DFT-r2SCAN predicts that MoVIr2 (P4/mmm) has a formation energy per atom of -0.43 eV per atom.
DFT-r2SCAN gives Mg4PdAg (P4/mmm) a real part ε_1 of the complex permittivity for 633 nm light of -9.6 and an imaginary permittivity ε″ at 633 nm of 20.
DFT-r2SCAN gives KCoIO6 (P312) an effective mass of holes in the a–b plane of 12 m_e.
PBEsol+DMFT gives TiCuAl3 (No. 156) a maximum long-time d-shell magnetic moment in the paramagnetic phase of 0.266 Bohr magnetons, a largest unscreened (instantaneous) d-shell local moment of 1.705 Bohr magnetons and a quasiparticle mass enhancement of 1.167.
DFT-HSE06 predicts that CsNa2AuO2 (No. 58) has a theoretical minimum direct band gap of 3.19 eV, a theoretical band gap including spin-orbit coupling of 2.99 eV and a theoretical minimum vertical band gap in the presence of SOC of 2.99 eV.
r2SCAN+rVV10 gives ordered In0.25Al0.75Sb (No. 215) a B/G of 1.86, a longitudinal acoustic velocity of 4.48 km/s, a speed of sound (transverse waves) of 2.51 km/s, a v_m of 2.79 km/s, a θ_Debye of 266 K and a κ_L,min of 0.54 W m⁻¹ K⁻¹.
DFT-r2SCAN gives a potassium dopant on a barium site in Ba2MgZn3Si4 (No. 115) (1 in 8) (remark: doubtful) a D(E) averaged from about 0.4 eV below to about 0.4 eV above E_F of 0.244 states/eV per atom.
DFT-r2SCAN predicts that Zn2GaAl4 (No. 166) (remark: metallic, and in good metals electrons carry most of the heat) has a B/G of 3.09, a longitudinal acoustic velocity of 5.14 km/s, a speed of sound (transverse waves) of 2.44 km/s, a v_m of 2.75 km/s, a θ_Debye of 327 K and a κ_L,min of 0.89 W m⁻¹ K⁻¹.
r2SCAN+rVV10 predicts that a Cu2GaAlS4(102) slab (No. 82) has a specific surface energy of 0.82 J m⁻².
BEEF-vdW gives Hf2Ti2O (No. 123) a formation energy per atom of -1.03 eV per atom.
PBEsol+SOC gives Ti3Cu4 (No. 139) a D(E) averaged from about 0.2 eV below to about 0.2 eV above E_F of 0.537 states/eV per atom, a largest local spin magnetic moment μ_spin of 0.263 Bohr magnetons and a maximum absolute local orbital moment of 0.003 Bohr magnetons. In the lab, Ti3Cu4 (I4/mmm) shows an ordered moment of 0.17 μB (single crystal, for Ti, 5 K, single-crystal neutron diffraction).
r2SCAN + spin-orbit coupling predicts that conduction electrons in Pb(SeO3)2 (No. 14) has a thermopower at 900 K for a doping level of 1e+18 cm⁻³ of -674 uV/K, a thermopower at 900 K for a doping level of 1e+19 cm⁻³ of -476 uV/K, a thermopower at 900 K for a doping level of 1e+20 cm⁻³ of -281 uV/K and a thermopower at 900 K for a doping level of 1e+21 cm⁻³ of -106 uV/K.
PBEsol+U predicts that Cu2MgO3 (Pmmn) has a highest LO frequency of the IR-active modes of 603 1/cm.
PET-OMat-S+D3(BJ) (machine-learned potential) gives HfSnS4 (No. 10) a mean atomic volume of 22.2 Å^3/atom.
DFT-r2SCAN predicts that Pd9PtGa2 (P4/mmm) has a formation energy per atom of -0.32 eV per atom.
DFT-r2SCAN predicts that La6Ni2Pd (No. 71) has a free-carrier plasma frequency of 1.72 eV, a root mean square (RMS) electron velocity on the Fermi surface of 2.16 ×10⁵ m/s, a ρ·λ of 39.6 ×10⁻¹⁶ Ω m², a lowest plasma frequency ω_p of 1.48 eV, a largest principal plasma frequency of 1.83 eV and a product of resistivity and electron mean free path along the most favourable axis of 33.4 ×10⁻¹⁶ Ω m².